Calculated properties

InS in P-3m1; HSE06 hybrid DFT; calculated E_gap: 1.5 eV; vs experiment: InS (orthorhombic, Pnnm): band gap 2.11 eV (single crystal, 10 K, optical absorption)
RaAgAuGeS4 in P21; HSE06 hybrid DFT; calculated E_gap: 2.1 eV
Mg₆CuAg in No. 139; HISS+SOC; calculated E_gap: 0.0 eV
Ca₂InAlO₅ in No. 36; HSE06 hybrid DFT; calculated E_gap: 4.7 eV
pyrite-type MgTe₂; HSEsol; calculated E_gap: 1.8 eV
Cs₂KInBr₄ in No. 10, at 4.5 GPa; r2SCAN meta-GGA; calculated E_gap: 3.1 eV
NSe₂ in No. 1; HSE06 hybrid DFT; calculated E_gap: 1.7 eV
Li₃Mg₂IrO₆ in No. 12; HSE06 hybrid DFT; calculated E_gap: 1.6 eV
α′-Ag3In in Pm-3m; r2SCAN meta-GGA; calculated E_gap: 0.0 eV
SrPbAl₄O₂(BO₃)₄ in No. 2; HSE06 hybrid DFT; calculated E_gap: 5.4 eV
PtNiSi in No. 131; HSE06 hybrid DFT; calculated E_gap: 0.0 eV; vs experiment: PtNiSi (P-62m): band gap 0 eV (metallic, no gap)
Pt₂Pd₂Sn(110) slab in No. 12, 10.2 Å film; LDA (VWN); calculated E_gap: 0.0 eV